Li₂ThSnBr₈ in P1̄, no. 2 by r2SCAN+rVV10 → distance between the nearest lithium and bromine atoms 2.49 Å, distance between the nearest thorium and bromine atoms 2.81 Å, distance between the nearest tin and bromine atoms 2.92 Å
C₂₈H₂₀Fe₂N₄O₂₀Sr in P1̄, no. 2 by r2SCAN+rVV10 → net magnetic moment μ 0.0 μB per atom
La₄Pd₁₂Ge in Im3̄m, no. 229 by r2SCAN → PDOS(E_F) of lanthanum 5d orbitals per eV per atom of La 0.24, PDOS(E_F) of lanthanum 4f orbitals per eV per atom of La 0.036, PDOS(E_F) of palladium 4d orbitals per eV per atom of Pd 0.12, PDOS(E_F) of germanium 4s orbitals per eV per atom of Ge 0.018, PDOS(E_F) of germanium 4p orbitals per eV per atom of Ge 0.66
VZrS3Te in P3m1 by LDA → net magnetic moment μ 0.2 μB per atom
Ga₂S₂Se in Cc, no. 9 by PBEsol → wavenumber of the lowest-lying optical phonon at the Brillouin zone centre (negative if imaginary) 59.83 cm⁻¹
TlNiAlF6 in P312 by r2SCAN → maximum local spin moment 1.757 μB
SrSiN2 in P21/c, O on N's site, site 4e at 0.29 0.09 0.92, in the growth that favours it most by r2SCAN with HSE06 band edges → E_f(q = +1, E_F = E_VBM) -1.57 eV, E_f(q = 0, E_F = E_VBM) 1.62 eV, E_f(q = -1, E_F = E_VBM) 4.62 eV
Nd₄Ni₃O₈ in I4/mmm, no. 139, (101) face, NiO termination above O, from the bulk band edges by r2SCAN+U (remark: 4f levels left out) → surface EA 3.3 eV
W3GaAl3Ge2 in C2 by r2SCAN → plasma energy ħω_p 2.81 eV, rms Fermi velocity ⟨v_F²⟩^(1/2) 4.18 ×10⁵ m/s, resistivity–mean free path product (ρλ) 28.4 ×10⁻¹⁶ Ω m², minimum unscreened plasma frequency 2.24 eV, largest principal plasma frequency 3.61 eV, ρλ product along the best axis 17.8 ×10⁻¹⁶ Ω m²
MoO(PO₄) in P1̄, no. 2 by r2SCAN+U → paramagnetic Curie–Weiss temperature -21 K [measured: MoO(PO4) (P4/n): Curie-Weiss temperature = -4 K (give or take 1, in the basal plane, from the magnetic susceptibility, on a single crystal)]
CaTi₂Ir₂ in I4/mmm, no. 139, under an applied pressure of 5 GPa by PBEsol → wavenumber of the lowest-lying optical phonon at the Brillouin zone centre (negative if imaginary) 111.9 cm⁻¹
La4Ga2SiGe5 in C2 by r2SCAN → mean bond length at the Si site for 3-fold coordination 2.430 Å, mean bond length at the Ge site for 3-fold coordination 2.485 Å
Ag₃Mg₄Mo₆O₂₄ in P1̄, no. 2 by r2SCAN → elastic modulus c45 0.3 GPa, elastic modulus c46 -2.6 GPa, elastic modulus c56 -1.8 GPa
Ca₂Ni₄Ge₃As in P4mm, no. 99 by r2SCAN → N(E_F) 0.59 per eV per atom
sulfuric acid monohydrate in P2₁/c, no. 14 by r2SCAN+rVV10 shifted to the HSE06 gap → photon energy hν at the 1 per micron onset of direct absorption 8.97 eV, theoretical absorption onset energy minus bandgap 1.09 eV, photon energy hν at the 10 per micron onset of direct absorption 9.90 eV, coefficient of direct absorption for 589 nm light 0.00 per μm, ideal PCE at 0.5 μm absorber thickness (direct transitions only) 0.0 %
defect chalcopyrite HgIn2Te4 in I-4 by r2SCAN+rVV10 → elastic modulus c16 0.1 GPa
Y₆C₂NTe₃ in C2/m, no. 12, (010) face, 5.6 Å thin film by HSE06 (remark: doubtful: it includes the strain energy of another functional's geometry) → surface energy γ 1.4 J m-2
Yb2YTaO7 in Cmcm by r2SCAN → n(Ta 5d) per atom summed over filled states 2.3, occupied Ta 5d band center relative to the valence band maximum -4.65 eV, n(O 2p) per atom summed over filled states 4.9, occupied O 2p band center relative to the valence band maximum -2.80 eV
SrRhHgGa₂ in P4/mmm, no. 123 by PBEsol → K_0 74 GPa
AuPS2 in Cm, +1.6% uniaxial strain along [001] by r2SCAN+D3(BJ) → strain energy 0.887 meV atom⁻¹, uniaxial stress (+ tensile, − compressive) 0.830 GPa
MgHf₃Zn₄ in Pmmm, no. 47 by r2SCAN → absorption cross section per unit volume of a small sphere in water from 400 to 700 nm 14 μm²/μm³, absorption cross section per unit volume of a small sphere in water from 700 to 1350 nm 4.3 μm²/μm³
MgHf₆Zr in Amm2, no. 38 by r2SCAN → N(E_F) 0.61 per eV per atom
L12 TiCo₃, +1.2% biaxial strain parallel to (110) by MEAM (force field) (remark: without LO-TO splitting) → highest phonon wavenumber at q = 0 (without LO–TO splitting) 281 cm⁻¹
YWN₃ in C2/c, no. 15, V_Y, site 4e, (x, y, z) = (0, 0.71, 0.25), μ limit with the lowest defect E_form by r2SCAN with HSE06 band edges (remark: further charges may be stable) → midgap formation energy 6.22 eV